Calculated properties

- In5AlP5As (P3m1): r²SCAN volume 25.3 A^3/atom
- La2PbZrO6 (R3): SevenNet-0 (machine-learned potential) volume 16.9 A^3/atom
- W5Si2 (P4/mmm): r²SCAN volume 14.8 A^3/atom
- cubic cesium gold bromide (Cs<sub>2</sub>AuBr) (Fm-3m): PET-MAD-S 1.6 (machine-learned potential) volume 40.0 A^3/atom
- tetragonal barium manganese arsenide (BaMnAs<sub>2</sub>) (I4/mmm), P = 1.5 GPa: SevenNet-0 (machine-learned potential) volume 23.8 A^3/atom
- Mo4CoGaS8 (F-43m): GGA-PBEsol volume 16.8 A^3/atom
- monoclinic Cd<sub>3</sub>PAt<sub>3</sub> (Pm): r2SCAN+rVV10 volume 37.0 A^3/atom
- rhombohedral cobalt germanide (Co<sub>4</sub>Ge) (R-3m): r²SCAN volume 11.3 A^3/atom
- hexagonal sodium silver gold selenide (Na<sub>2</sub>AgAuSe<sub>2</sub>) (P-6m2): MS0 volume 22.8 A^3/atom
- monoclinic Sr<sub>3</sub>Mg<sub>2</sub>Cu<sub>4</sub> intermetallic (C2/m): r²SCAN volume 24.8 A^3/atom
- NbMo3Se6Te2 (P3m1), +1.6% biaxial strain in the (0001) plane: r2SCAN+D3(BJ) volume 22.5 A^3/atom
- monoclinic Al<sub>2</sub>SeSCl<sub>2</sub> (Pm): r2SCAN+D3(BJ) volume 24.4 A^3/atom
- NbAgAu2 (P4/mmm): r²SCAN volume 17.4 A^3/atom
- monoclinic sodium lithium uranium selenide (NaLi<sub>3</sub>U<sub>2</sub>Se<sub>6</sub>) (C2/m): r²SCAN volume 23.7 A^3/atom
- monoclinic Sr<sub>6</sub>Se<sub>3</sub>TeS<sub>2</sub> (C2/m): PET-OMAD-S (machine-learned potential) volume 29.7 A^3/atom
- Ag2ZnSiTe4 (I-4): r²SCAN volume 29.9 A^3/atom
- monoclinic Sr<sub>3</sub>InSn<sub>3</sub> intermetallic (C2/m): r²SCAN volume 33.1 A^3/atom
- orthorhombic HfMnAl intermetallic (Imma): r²SCAN volume 16.7 A^3/atom
- tetragonal TaNb<sub>2</sub>Al intermetallic (P4/mmm): r2SCAN+SOC volume 17.4 A^3/atom
- In3S4 (Fd-3m): PET-MAD-S 1.6 (machine-learned potential) volume 24.1 A^3/atom [observed: volume 22.02 Å³/atom (diffraction)]
- D022 titanium trialuminide (I4/mmm): r²SCAN volume 15.7 A^3/atom
- YCu3Ni4O12 (Im-3): r2SCAN+U volume 9.3 A^3/atom
- HoIrGe (Pnma): r²SCAN volume 18.4 A^3/atom
- Sc2TaRu5B2 (P4/mbm): r²SCAN volume 13.6 A^3/atom
- Co3Sn4 (R-3m): r²SCAN volume 18.4 A^3/atom
- triclinic VRuCoPt intermetallic (P-1): r²SCAN volume 12.8 A^3/atom
- rhombohedral tungsten molybdenum oxide (WMoO<sub>6</sub>) (R3m), +1% [0001] uniaxial strain: AM05 volume 14.1 A^3/atom
- orthorhombic potassium metatitanate (Cmcm): r2SCAN+U volume 15.9 A^3/atom
- orthorhombic tungsten molybdenum nickel boride (W<sub>2</sub>MoNiB<sub>3</sub>) (Cmcm): r²SCAN volume 10.2 A^3/atom
- tetragonal CuIn<sub>2</sub>PS<sub>2</sub> (I-4m2): r²SCAN volume 22.7 A^3/atom
- Ba2SrRuS6 (I4/m): GGA-PBEsol volume 24.0 A^3/atom
- orthorhombic barium lead oxide (BaPb<sub>2</sub>O<sub>3</sub>) (Immm): GGA-PBEsol volume 18.4 A^3/atom